When hexagonal TiZr$_2$O$_6$ (No. 189) is calculated with HSE06, the computed least direct gap is 2.80 eV. When tetragonal PbW$_9$As$_2$ (No. 123) is calculated with r2SCAN, the mean surface energy of the equilibrium shape is 0.76 J/m², the share of the equilibrium shape on its main form of face is 76 %, the flatness of the equilibrium shape is 6.53, the elongation of the equilibrium shape is 1, the sphericity of the equilibrium shape is 0.55 and the formation energy of a 5 nm particle is 0.231 eV per atom. We ran r2SCAN on tetragonal Ga$_4$InRhY (No. 123) and found that its electrons per atom (filled shells, In 5p) is 2.0, its band centre from the Fermi level (filled shells, In 5p) is -3.52 eV, its electrons per atom (filled shells, Ga 4s) is 1.1, its band centre from the Fermi level (filled shells, Ga 4s) is -6.66 eV, its electrons per atom (filled shells, Ga 4p) is 1.9 and its band centre from the Fermi level (filled shells, Ga 4p) is -3.62 eV. In the lab, CuYOSe (P4/nmm) shows an optical gap of 2.58 eV (polycrystal, bulk sample). When tetragonal CuYOSe (No. 129) is calculated with HSE06, the computed band gap is 2.43 eV. When orthorhombic Zn$_3$Ag$_8$Ba$_3$ (No. 71) is calculated with r2SCAN, the plasma frequency is 3.53 eV, the rms Fermi velocity is 5.57 ×10⁵ m/s, the resistivity times mean free path is 23.4 ×10⁻¹⁶ Ω m², the lowest plasma frequency is 2.94 eV, the highest plasma frequency is 4.32 eV and the resistivity times mean free path along best axis is 15.8 ×10⁻¹⁶ Ω m². We ran r2SCAN on triclinic AlRuLa$_3$ (No. 2) and found that its mean Bader basin volume (La) is 27.5 Å³, its mean Bader basin volume (Ru) is 27.4 Å³ and its mean Bader basin volume (Al) is 34.3 Å³. When tetragonal PtRu$_4$Y$_5$ (No. 123) is calculated with r2SCAN, the interband ε2 (3 eV) is 11 and the interband ε2 (5 eV) is 9.4. When triclinic V$_7$NbO$_{20}$ (No. 1) is calculated with r2SCAN, the bulk modulus is 32 GPa. We ran r²SCAN+rVV10 with HSE06 band edges on Pmc21 AlGaN2(100) [wurtzite (11-20)] on Cmc21 Zn2PN3(100) and found that its valence offset (film less substrate) is 0.209 eV and its conduction offset (film less substrate) is 0.386 eV. We ran PBEsol on trigonal Hf$_6$CO$_2$ (No. 162) and found that its density of states within about 0.2 eV of the Fermi level is 0.782 states/eV per atom, its shear modulus (Hill average) is 84.00 GPa, its Young's modulus (Hill average) is 218.4 GPa, its elastic constant C11 is 303.2 GPa, its elastic constant C12 is 123.4 GPa and its elastic constant C13 is 117.7 GPa. We ran r²SCAN shifted to the HSE06 gap on cubic AlRuFeNb (No. 216) and found that its refractive index at long wavelengths is 5.17, its electronic permittivity is 26.7, its refractive index at 589 nm is 5.69, its onset of direct absorption at 1 per μm is 0.79 eV, its computed onset above band gap is 0.02 eV and its onset of direct absorption at 10 per μm is 1.34 eV. We ran PBEsol + SOC on orthorhombic Mo$_3$Ta (No. 71) and found that its electron phonon coupling lambda is 0.25, its three lowest branches share of lambda is 25 %, its superconducting temperature is 0.00 K, its superconducting temperature anisotropic is 0.00 K, its Sommerfeld coefficient with phonon enhancement is 5.3 mJ/(K² mol of formula units) and its states of both spins at Fermi level is 0.45 per eV per atom. When NdSeF (P4/nmm) (at 300 K) is calculated with r2SCAN, the frequency below which heat is carried in 100 nm grains (50%) is 80 cm-1 and the frequency below which heat is carried in 100 nm grains (90%) is 179 cm-1. We ran r²SCAN+rVV10 with HSE06 band edges on the I$\bar{4}$2d CuInSe$_2$(101)/Pnma AlO$_2$H(100) heterojunction and found that its valence offset (film less substrate) is 2.71 eV and its conduction offset (film less substrate) is -4.40 eV. When Ti7GaN2 (Fm-3m) is calculated with PBEsol (remark: doubtful: the average over energy may be far from the value at the Fermi level itself, and can even change the other way), the density of states within about 0.4 eV of the Fermi level is 0.869 states/eV per atom. Experimentally, SnPd (Pnma) has a volume of 18.74 Å³/atom (diffraction). We ran r2SCAN on hexagonal SnPd (No. 194) and found that its volume is 20.1 Å³/atom.